Simulation summary

When KAg3ZrSe4 [P-43m] is calculated with r2SCAN+D3(BJ)-ATM, the lowest optical phonon at the zone centre (negative if imaginary) is 35.02 cm⁻¹, the mean electronic relative permittivity is 4.933, the long-wavelength refractive index (mean over directions) is 2.221 and the birefringence (extraordinary less ordinary index) is 0.000.

When BiRu2Dy5 [I4/mcm, tetragonal] is calculated with r2SCAN, the bulk modulus is 59 GPa.

We ran HSE06 with spin–orbit coupling on holes in the valence band of Nb3TeI7 [P3m1, trigonal] and found that its Seebeck coefficient at 300 K (doping 1e+18 per cm³) is 524 μV/K, its Seebeck coefficient at 300 K (doping 1e+19 per cm³) is 330 μV/K, its Seebeck coefficient at 300 K (doping 1e+20 per cm³) is 167 μV/K and its Seebeck coefficient at 300 K (doping 1e+21 per cm³) is 96 μV/K.

When Ag2Ta2P6O21 [P63/m, hexagonal] is calculated with r2SCAN, the mean Bader basin volume (Ag) is 19.5 Å³, the mean Bader basin volume (Ta) is 8.9 Å³, the mean Bader basin volume (P) is 2.9 Å³ and the mean Bader basin volume (O) is 16.5 Å³.

We ran r2SCAN on In2Cu2PdFeZr2 [P-4m2, tetragonal] and found that its field gradient Vzz (Zr) is -0.66 ×10²¹ V/m², its field gradient's asymmetry (Zr) is 0.13, its quadrupole coupling size (Zr) is 2.82 MHz, its highest NQR line (Zr) is 0.843 MHz, its field gradient Vzz (Fe) is 0.35 ×10²¹ V/m² and its field gradient's asymmetry (Fe) is 0.00.

We ran r2SCAN on U2BiN2 [I4/mmm, tetragonal] and found that its absorption of a small sphere in water (400 to 700 nm) is 13 μm²/μm³ and its absorption of a small sphere in water (700 to 1350 nm) is 5.2 μm²/μm³.

We ran r2SCAN on the (311) surface of spinel MgIn2O4 [Fd-3m] (remark: may be polar) and found that its surface energy is 1.50 J/m².

We ran fully quasi-harmonic phonons in HSE06 (with r2SCAN's k-mesh correction) on Al2ZnGeN4 [Pmn21, orthorhombic] and found that its mean linear thermal expansion at 300 K in the full quasi-harmonic approximation by HSE06 is 3.7 10⁻⁶/K.

We ran r2SCAN+U on VTiO4 [Pmn21, orthorhombic] and found that its gap slope with pressure is -26.0 meV/GPa, its calculated gap slope with log volume is 4.35 eV, its calculated least direct gap slope with log volume is 2.78 eV, its log moment slope with log volume is 0.46 and its hydrostatic bulk modulus is 167 GPa.

Measurements on BaCd2As2 (P-3m1) find a band gap of 0.4 eV (CaAl2Si2-type trigonal, ceramic, four-probe electrical resistivity versus temperature). When CaAl2Si2-type BaCd2As2 [P-3m1] is calculated with HSE06, the calculated least direct gap is 0.98 eV.

We ran CAM-B3LYP on SnSi3 [Pmmn, orthorhombic] (-4.5% strain applied along the [010] axis) and found that its calculated band gap is 3.35 eV.

When Ni2In-type CaH2 [P63/mmc] is calculated with r2SCAN, the mean Bader charge (Ca) is 1.46 e and the mean Bader charge (H) is -0.73 e.

We ran r2SCAN on Ti2V2Zn [I4/mmm] and found that its colour CIELAB (L*) is 77, its colour CIELAB (a*) is -1, its colour CIELAB (b*) is 0.00 and its colour CIELAB (C*) is 1.

When orthorhombic AgCsCl2 is calculated with r2SCAN+rVV10, the hole mass (along c) is 0.57 m_e, the hole mass (along a) is 3.8 m_e and the hole mass (along b) is 32 m_e.

When a (101)-oriented RuLi4H5 surface [I4/m, tetragonal] is calculated with PBEsol, the surface energy is 0.68 J/m².

When In2S [Cmcm] (-1.5% biaxial strain in the (001) plane) is calculated with PET-OMat-S (machine-learned potential), the lowest optical phonon at the zone centre (negative if imaginary) is 10.59 cm⁻¹.

We ran r2SCAN+rVV10 on a film of ScNi2 (100) on barium trisulfide (001) and found that its shortest distance across is 2.32 Å and its interface dipole is -1.01 eV.

When C8H18Cl3FeN2O6 [C2, monoclinic] is calculated with r2SCAN+U+rVV10, the mean Bader basin volume (N) is 8.8 Å³, the mean Bader basin volume (H) is 4.3 Å³, the mean Bader basin volume (Fe) is 8.1 Å³, the mean Bader basin volume (C) is 7.2 Å³, the mean Bader basin volume (O) is 16.1 Å³ and the mean Bader basin volume (Cl) is 33.5 Å³.

When BaGdAgPo3 [Cmcm] is calculated with r2SCAN+rVV10, the energy above hull is 0.0 meV/atom, the cohesive energy is 4.06 eV/atom, the density is 8.27 g/cm³ and the formation energy with spin-orbit coupling is -1.122 eV/atom.

When Sr5Bi2Sb2 [Cmce] is calculated with r2SCAN+rVV10, the nearest neighbours (Sb–Sb) is 2.90 Å and the nearest neighbours (Sr–Bi) is 3.36 Å.

We ran r2SCAN on Al3FeZr2 [P63/mmc, hexagonal] and found that its volume is 17.0 Å³ per atom.

We ran r2SCAN on strontium pyrotantalate [C2/m, monoclinic] and found that its shear modulus is 25.2 GPa, its Young's modulus is 69.1 GPa, its Poisson ratio is 0.37, its density is 5.50 g/cm³, its hydrostatic bulk modulus is 87.5 GPa and its universal anisotropy index is 1.8.

We ran r2SCAN on the (10-1) surface of SrCa2YS4 [P2/m] (ending in CaYS2 over SrCaS2) and found that its work function is 1.95 eV.

We ran r2SCAN on Sc4AsP2Se [P2/m] and found that its elastic constant (C46) is 16.9 GPa.